Simulation summary

MgRh3Al2 (P-3m1) was studied in r2SCAN meta-GGA, where its distance to the convex hull equals 0.0 meV atom⁻¹, its cohesive energy (E_coh) equals 5.21 eV atom⁻¹, its total DOS at the Fermi energy equals 0.21 per eV per atom, its bare electronic specific heat coefficient γ equals 2.94 mJ/(mol K²) and its density equals 7.89 g/cm3.
LaYTe3 (Pnma) was studied in r2SCAN, harmonic, where its ω_upper/ω_lower of the lowest phonon gap (r2SCAN, 1 if none) equals 1, its phonon zero-point energy computed with the r2SCAN functional equals 19.2 meV atom⁻¹, its phonon entropy at 298 K calculated with r2SCAN equals 221.0 J/(mol K) and its volumetric heat capacity at 298 K in the harmonic approximation (r2SCAN) equals 1.243 MJ/(m³·K).
Within r2SCAN+U, Cu11Mn13O32 (C2/m) is found to have a distance to the convex hull of 20 meV atom⁻¹, a total DOS at the Fermi energy of 0.02 per eV per atom, a bare electronic specific heat coefficient γ of 2.8 mJ/(mol K²) and a density of 5.54 g/cm3.
Within r2SCAN meta-GGA, Mo9NiSi6 (I-42m) is found to have a distance to the convex hull of 41 meV atom⁻¹, a cohesive energy (E_coh) of 5.59 eV atom⁻¹, a total DOS at the Fermi energy of 0.52 per eV per atom, a bare electronic specific heat coefficient γ of 19.5 mJ/(mol K²) and a density of 8.13 g/cm3.
Ca3Sn2S7 (P6_3) was studied in r2SCAN+rVV10, where its S_vib at 50 K equals 38 J/(mol K), its S_vib at 100 K equals 118 J/(mol K), its S_vib at 200 K equals 263 J/(mol K), its S_vib at 298 K equals 367 J/(mol K), its S_vib at 600 K equals 566 J/(mol K) and its S_vib at 1000 K equals 718 J/(mol K).
Within PBEsol+DMFT, CoNi3Cu2 (P3m1) (+1.2% strain applied along the [11-20] axis) is found to have an electronic heat capacity coefficient of 57.126 mJ/(mol K²).
Within PBEsol+DMFT, Fe2Ir (Cmcm) (remark: not the ground state) is found to have an electronic heat capacity coefficient of 14.490 mJ/(mol K²).
Within r2SCAN+rVV10, HfGeTe (P4/nmm) is found to have a C_v(50 K) of 25.2 J/(mol K), a C_v(100 K) of 53.4 J/(mol K), a C_v(200 K) of 68.4 J/(mol K), a C_v(298 K) of 71.7 J/(mol K), a C_v(600 K) of 74.1 J/(mol K) and a C_v(1000 K) of 74.7 J/(mol K).
Within r2SCAN+rVV10, quasi-harmonic to first order, at constant pressure, with the electrons' part, if any, rhombohedral graphite (C) (R-3m) is found to have a C_p(300 K) from r2SCAN of 8.5 J/(mol K). Experiment gives C (diamond, Fd-3m) a heat capacity of 1.46 cal/(mol K) (298.16 K).
Nb2PtCu (C2/m) was studied in PBEsol+DMFT, where its electronic heat capacity coefficient equals 8.008 mJ/(mol K²).
Bi2GeO5 (Cmc2_1) was studied in r2SCAN meta-GGA, where its V(300 K) equals 14.82 Å³ per atom, its density at room temperature equals 7.99 g/cm3, its static bulk modulus equals 66 GPa, its modulus of hydrostatic compression at a temperature of 0 K equals 63 GPa, its modulus of hydrostatic compression at a temperature of 300 K equals 59 GPa and its isobaric heat capacity at room temperature equals 160.8 J/(mol K). Experiment gives it a volume of 14.46 Å³/atom (diffraction).
Within r2SCAN+rVV10, Mg3Si4O10(OH)2 (P-1) is found to have a C_v(50 K) of 21 J/(mol K), a C_v(100 K) of 88 J/(mol K), a C_v(200 K) of 229 J/(mol K), a C_v(298 K) of 319 J/(mol K), a C_v(600 K) of 437 J/(mol K) and a C_v(1000 K) of 481 J/(mol K). When Mg3Si4O10(OH)2 (P-1) is measured, the heat capacity is 330 J/(mol K) (talc, 273 to 373 K, mean over range).
Within PBEsol+DMFT, TaNiGe (Pnma) is found to have an electronic heat capacity coefficient of 3.477 mJ/(mol K²).
Within r2SCAN meta-GGA, CaLaRh2As2 (Imm2) is found to have a distance to the convex hull of 24 meV atom⁻¹, a cohesive energy (E_coh) of 4.90 eV atom⁻¹, a total DOS at the Fermi energy of 0.56 per eV per atom, a bare electronic specific heat coefficient γ of 7.86 mJ/(mol K²) and a density of 6.89 g/cm3.
CaNiCoF6 (P4_2nm) was studied in r2SCAN+U, where its C_v(50 K) equals 36.0 J/(mol K), its C_v(100 K) equals 92.7 J/(mol K), its C_v(200 K) equals 164.7 J/(mol K), its C_v(298 K) equals 192.6 J/(mol K), its C_v(600 K) equals 216.0 J/(mol K) and its C_v(1000 K) equals 221.4 J/(mol K).
Gd2AlSiI2 (P3m1) was studied in r2SCAN+rVV10, where its distance to the convex hull equals 0.0 meV atom⁻¹, its cohesive energy (E_coh) equals 4.48 eV atom⁻¹, its total DOS at the Fermi energy equals 0.24 per eV per atom, its bare electronic specific heat coefficient γ equals 3.36 mJ/(mol K²), its density equals 6.00 g/cm3 and its ΔE_f with SOC equals -1.126 eV atom⁻¹.
Zr6Ir7Al16 (Fm-3m) was studied in r2SCAN meta-GGA, where its distance to the convex hull equals 0.0 meV atom⁻¹, its cohesive energy (E_coh) equals 5.82 eV atom⁻¹, its total DOS at the Fermi energy equals 0.32 per eV per atom, its bare electronic specific heat coefficient γ equals 22.0 mJ/(mol K²), its density equals 8.32 g/cm3 and its ΔE_f with SOC equals -0.941 eV atom⁻¹.
La3CuGeSe7 (P6_3) was studied in r2SCAN+rVV10, where its C_v(50 K) equals 118 J/(mol K), its C_v(100 K) equals 216 J/(mol K), its C_v(200 K) equals 272 J/(mol K), its C_v(298 K) equals 287 J/(mol K), its C_v(600 K) equals 296 J/(mol K) and its C_v(1000 K) equals 298 J/(mol K).
Within r2SCAN+rVV10, Cd3BeSe4 (P-43m) is found to have a C_v(50 K) of 74.4 J/(mol K), a C_v(100 K) of 130.4 J/(mol K), a C_v(200 K) of 172.8 J/(mol K), a C_v(298 K) of 185.6 J/(mol K), a C_v(600 K) of 196.0 J/(mol K) and a C_v(1000 K) of 198.4 J/(mol K).
Y2ZnAl (P4/mmm) was studied in r2SCAN meta-GGA, where its distance to the convex hull equals 3 meV atom⁻¹, its cohesive energy (E_coh) equals 3.76 eV atom⁻¹, its total DOS at the Fermi energy equals 0.52 per eV per atom, its bare electronic specific heat coefficient γ equals 4.84 mJ/(mol K²) and its density equals 4.87 g/cm3.
Within r2SCAN+DMFT at 600 K with a fixed double counting, ZrRhGa5 (P4/mmm) is found to have a magnetic-ion contribution to the states at the poorer edge of the DMFT gap (0 if there is no gap or a wide band sets it) of 0.00 % and an electronic heat capacity coefficient by DMFT of 5.551 mJ/(mol K²).
Within r2SCAN meta-GGA, Ba3Au2Al4 (C2/m) is found to have a distance to the convex hull of 80 meV atom⁻¹, a cohesive energy (E_coh) of 3.52 eV atom⁻¹, a total DOS at the Fermi energy of 0.62 per eV per atom, a bare electronic specific heat coefficient γ of 13.14 mJ/(mol K²), a density of 5.85 g/cm3 and a ΔE_f with SOC of -0.503 eV atom⁻¹.
USiAsO (Pmmn) was studied in r2SCAN meta-GGA, where its distance to the convex hull equals 300 meV atom⁻¹, its cohesive energy (E_coh) equals 5.39 eV atom⁻¹, its total DOS at the Fermi energy equals 0.30 per eV per atom, its bare electronic specific heat coefficient γ equals 2.80 mJ/(mol K²), its density equals 8.10 g/cm3 and its ΔE_f with SOC equals -1.439 eV atom⁻¹.
Within r2SCAN+rVV10, La5PSe4 (I4/mmm) is found to have a distance to the convex hull of 15 meV atom⁻¹, a cohesive energy (E_coh) of 5.76 eV atom⁻¹, a total DOS at the Fermi energy of 0.53 per eV per atom, a bare electronic specific heat coefficient γ of 12.5 mJ/(mol K²) and a density of 6.18 g/cm3.